Simulation summary

C6H8FeN8O2S2 (C2/c); HSE06; theoretical least direct gap 3.16 eV
Sr2Mn2OTe2F2 (I4/mmm), -1.5% [110] uniaxial strain, lateral dimensions fixed; EV93; largest spin moment on one atom 4.213 μB
chalcopyrite LiGaTe2 (I-42d); PBEsol (remark: without LO-TO splitting); highest zone-center phonon frequency 321 cm-1; vs lab value: highest zone-centre phonon = 340 cm⁻¹ (Raman and infrared spectra)
Li2RuBr6 (P-31m), sheet, 2 layers; HSE06+D3(BJ); net magnetic moment 0.22 μB/atom